| compound | space group | system | functional | remark | result | lab value |
|---|---|---|---|---|---|---|
| melt-quenched amorphous In0.1429Ga0.1429Zn0.1429O0.5714 | - | tantalum on the gallium site | HSE | this method failed its lab check; a learned potential made the glass; often metastable | site-to-site standard deviation of the ε(+2/0) transition level relative to the valence band maximum 0.15 eV | - |
| VPt3S3Se5 | Cm | sheet, 1 layer | GAM | doubtful | conduction band minimum below the vacuum level 4.96 eV | - |
| C6H6 | Pbca | - | rVV10 | - | volume 9.3 Å³/atom | volume 10.30 Å³/atom (150 K, diffraction) |
| rhombohedral ordered Mg0.5Hg0.5S | R3m, No. 160 | at 300 K | r²SCAN | - | 100 × F_cubic/F_harmonic at classical thermal displacements 26; % of heat-carrying phonon scattering from 4ph processes 31; 100 × κC/(κP + κC) 3 | - |
| Ag6NiF8 | R-3 | - | r²SCAN+U | - | basal-plane hole effective mass 5.8 m₀; c-axis hole effective mass 6.5 m₀ | - |
| rhombohedral ordered Ga0.5Al0.5F3 | R-3, No. 148 | Pm substituting for Ga | r²SCAN with HSE06 band edges | further charges may be stable; 4f levels left out | trap level Et − Ev (0/+) 2.18 eV; trap depth Ec − Et (0/+) 6.74 eV; trap level Et − Ev (2−/0) 8.57 eV | - |
| orthorhombic SrO3 | Aea2, No. 41 | mobile electrons | r²SCAN + spin-orbit coupling | - | Seebeck coefficient S at T = 600 K and doping concentration 1e+18 cm⁻³ -626 uV/K; Seebeck coefficient S at T = 600 K and doping concentration 1e+19 cm⁻³ -428 uV/K; Seebeck coefficient S at T = 600 K and doping concentration 1e+20 cm⁻³ -238 uV/K; Seebeck coefficient S at T = 600 K and doping concentration 1e+21 cm⁻³ -99 uV/K | - |
| tetragonal BaZn2SiSn | I4mm, No. 107 | - | GGA-PBEsol | - | density of states within about 0.2 eV of the Fermi energy 0.233 states/eV per atom; isotropically averaged Drude plasma energy 3.737 eV; intraband plasma frequency ωp (E ∥ ab) 4.066 eV; intraband plasma energy for polarisation parallel to the c axis 2.974 eV; ρ0λ averaged over transport directions 27.00 10⁻¹⁶ Ω m²; resistivity–mean free path product in the basal plane 23.69 10⁻¹⁶ Ω m² | - |
| trigonal La2AuZnSiGe | P3m1, No. 156 | 2 + 2 superlattice | SOGGA | - | density of states within about 0.4 eV of the Fermi energy 0.649 states/eV per atom | - |
| TlHg2AlCl4 | P1 | - | r²SCAN+rVV10 | - | hole band mass in a direction inclined at 8° to [100] 0.25 m₀; effective hole mass along a direction 18 degrees from the crystallographic b axis 1.5 m₀; hole effective mass at 15° from the c* axis 3.8 m₀ | - |
| monoclinic sodium titanium(III) diphosphate | P21/c, No. 14 | - | r²SCAN+U | - | number of electrons in occupied 3d states per Ti atom 2.0; band center ε_3d − E_VBM of occupied Ti states -3.32 eV; number of electrons in occupied 3p states per P atom 1.0; band center ε_3p − E_VBM of occupied P states -7.47 eV; number of electrons in occupied 2p states per O atom 4.9; band center ε_2p − E_VBM of occupied O states -5.20 eV | - |
| rhombohedral diantimony tritelluride | R-3m, No. 166 | - | r²SCAN+D4 | - | crystallographic density Dx 6.28 g/cm^3; formation energy ΔEcp relative to the most competing phases -36 meV per atom | density 6.5 g/cm³ (rhombohedral) |
| monoclinic Ba4Cd2Bi3As | Cm, No. 8 | - | r²SCAN | doubtful: the gap is so narrow that the bands may be inverted | me* 0.08 m₀ | - |
| rhombohedral RbBiTe2 | R-3m, No. 166 | - | r²SCANh | - | calculated bandgap 1.74 eV | - |
| monoclinic Ir3Si5 | P21/c, No. 14 | (10-1)-oriented surface, 4 Si termination above Ir, from the bulk band edges | HSE | - | surface ionization energy 5.20 eV | - |
| orthorhombic Pd4Sb | Cmmm, No. 65 | - | r²SCAN | - | number of electrons in occupied 4d states per Pd atom 9.4; occupied Pd 4d band center relative to the Fermi level -2.74 eV; number of electrons in occupied 5s states per Sb atom 1.5; occupied Sb 5s band center relative to the Fermi level -10.35 eV; number of electrons in occupied 5p states per Sb atom 3.1; occupied Sb 5p band center relative to the Fermi level -4.48 eV | - |